harmonic phonons (r²SCAN, with PBEsol's Born charges) gives Cu2CdB2O6 (P21/c, no. 14) a band-edge frequency ratio f_upper/f_lower of the first phononic bandgap calculated with r2SCAN (1 if no gap exists) of 1.03, a r²SCAN maximum phonon frequency ω_max of 1527 cm-1, a min. optical phonon freq. at Γ (DFT-r2SCAN, neg. if imag.) of 37 cm-1 and a r²SCAN-calculated harmonic lattice heat capacity Cv at 298 K of 184 J/(mol K).

Measurements on Sr (Fm-3m) find a linear thermal expansion coefficient of 23 10⁻⁶/K (fcc, 293 K), a Grüneisen parameter of 1.1 (298 K, approximate), a heat capacity of 25.9 J/(mol K) and a standard entropy of 52 J/(mol K) (298 K). PET-OMAD-S (machine-learned potential) gives Sr (Fm-3m) an average linear CTE at 300 K of 23.64 10⁻⁶/K, a Grüneisen constant γ at 300 K of 1.047, a constant-pressure heat capacity at 300 K of 25.25 J/(mol K) and an entropy at 298.15 K of 53.64 J/(mol K).

PBEsol predicts that ordered Mg0.5Zn0.5Se (P3m1, no. 156) has a constant-pressure heat capacity at 300 K of 46.74 J/(mol K), an entropy at 298.15 K of 70.54 J/(mol K) and a static refractive index n(0) averaged over directions of 2.445.

a learned potential, quasi-harmonic to first order, at constant pressure, on a structure that the potential relaxed and DFT didn't gives HfWAl (Imma, no. 74) a heat capacity at constant pressure at 300 K by a learned potential of 69.9 J/(mol K).

PET-OMAD-S (machine-learned potential) gives BaMg2Si2 (I4/mmm, no. 139) a lowest zone-centre optic mode frequency (negative when imaginary) of 119.8 cm-1, an average linear CTE at 300 K of 14.91 10⁻⁶/K, a Grüneisen constant γ at 300 K of 1.302, a constant-pressure heat capacity at 300 K of 117.30 J/(mol K) and an entropy at 298.15 K of 154.45 J/(mol K).

In the lab, ZnSe (F-43m) shows a linear thermal expansion coefficient of 7.8 10⁻⁶/K (300 K, handbook value), a Grüneisen parameter of 0 (zincblende, low-temperature limit, from thermal expansion), a heat capacity of 49 J/(mol K) (sphalerite) and a standard entropy of 16.8 cal/(mol K) (298 K). PBEsol predicts that zinc-blende ZnSe (F-43m, no. 216) has an average linear CTE at 300 K of 7.437 10⁻⁶/K, a Grüneisen constant γ at 300 K of 0.834, a constant-pressure heat capacity at 300 K of 47.54 J/(mol K) and an entropy at 298.15 K of 72.28 J/(mol K).

PBEsol, harmonic gives tetragonal HfH2 an ω_upper/ω_lower for the first phonon band gap (PBEsol, 1 if none) of 5.45, a phonon zero-point energy (ZPE) with the PBEsol functional of 159.9 meV atom⁻¹, a vibrational entropy at 298 K (PBEsol) of 41.1 J/(mol K) and an isochoric heat capacity at T = 298 K from harmonic lattice dynamics (DFT-PBEsol) of 29.1 J/(mol K).

PET-MAD corrected by r²SCAN, by thermodynamic integration predicts that Sr2SnO4 (P42/ncm, no. 138) has an enthalpy of fusion from a DFT-corrected potential of 170.8 kJ/mol, a volume change on fusion from a machine-learning potential with DFT corrections of 16.7 % and a melting point of 2180 K.

PBEsol, quasi-harmonic to first order, at constant pressure, with the electrons' part, if any gives Ta3C2N (R-3m) a Cp at 300 K (PBEsol) of 112.2 J/(mol K).

PET-OMAD-S (machine-learned potential) gives Ga3N2As (I-4m2, no. 119) a lowest zone-centre optic mode frequency (negative when imaginary) of 97.50 cm-1, an average linear CTE at 300 K of 5.633 10⁻⁶/K, a Grüneisen constant γ at 300 K of 0.891, a constant-pressure heat capacity at 300 K of 123.24 J/(mol K) and an entropy at 298.15 K of 140.34 J/(mol K).

a learned potential, harmonic, on a structure that the potential relaxed and DFT didn't gives BaVO3F (Pnma, no. 62) an upper-to-lower edge frequency ratio of the lowest phonon band gap (machine-learning potential, 1 if no gap) of 1.04, a zero-point energy from a machine-learned potential of 63.0 meV atom⁻¹ and a vibrational entropy at 298 K from a machine-learning potential of 137.4 J/(mol K).

Measurements on NbAs (Weyl semimetal phase, I41md) find a heat capacity of 46.08 J/(mol K) (single crystal, 300 K, thermal relaxation calorimetry). PET-OMAD-S (machine-learned potential) predicts that NbAs (P-6m2, no. 187) has a lowest zone-centre optic mode frequency (negative when imaginary) of 261.2 cm-1, an average linear CTE at 300 K of 8.625 10⁻⁶/K, a Grüneisen constant γ at 300 K of 1.677, a constant-pressure heat capacity at 300 K of 46.64 J/(mol K) and an entropy at 298.15 K of 56.82 J/(mol K).